| formula | symmetry | system | functional | remark | computed band gap [eV] | lab value |
|---|---|---|---|---|---|---|
| Ra<sub>4</sub>Ba<sub>4</sub>PtHf<sub>7</sub>O<sub>24</sub> | P3m1, No. 156 | - | HSE06 | - | 4.2 | - |
| LaFe2Zn2C | P4/mmm | on the lattice of LaRu2Zn2C | HSE12 | - | 0.0 | - |
| BaMgTe<sub>2</sub> | Cmcm, No. 63 | - | HSE03 | - | 1.9 | - |
| Cd<sub>4</sub>Mg<sub>2</sub>Se<sub>5</sub>Te | Cm, No. 8 | - | BLYP+D3(BJ) | - | 1.2 | - |
| KNa<sub>2</sub>LiRh<sub>2</sub>O<sub>6</sub> | C2/m, No. 12 | - | HSE06 | - | 1.5 | - |
| Ru2TiMoSi4 | Pm | - | HSE06 | - | 0.0 | - |
| BaCaSn | - | (001) film, about 10 Å thick, with Mg for the outermost Ba | PBEsol | doubtful: the gap is so narrow that the bands may be crossed or inverted | 0.0 | - |
| scheelite ScVO<sub>4</sub> | - | - | an optimally tuned hybrid | - | 4.2 | ScVO4 (I41/amd): optical gap = 3.49 eV (77 K, lowest band of the luminescence excitation spectrum) |
| Fe<sub>3</sub>P<sub>6</sub>O<sub>20</sub> | C222<sub>1</sub>, No. 20 | - | HSE06 | - | 1.1 | - |
| Ba3Sc2IrO9 | P-3m1 | - | HSE06 | - | 1.1 | - |
| SrAuCu<sub>4</sub> | P-6m2, No. 187 | - | HSE06 | - | 0.0 | - |
| hexagonal perovskite Ba<sub>3</sub>CaRu<sub>2</sub>O<sub>9</sub> | - | - | r2SCAN | - | 1.4 | - |
| SrTaO<sub>2</sub>N | C222<sub>1</sub>, No. 20 | - | HSE06 | - | 2.1 | SrTaO2N (I4/mcm): band gap = 2.1 eV |
| NpTa3O10 | Fddd | - | HSE06 | - | 4.0 | - |
| PtPd<sub>2</sub>Si<sub>2</sub> | P4/mbm, No. 127 | - | HSEsol+SOC | - | 0.0 | - |
| CaH4O2Br2 | C2/m | - | DD-RSH-CAM | - | 8.3 | - |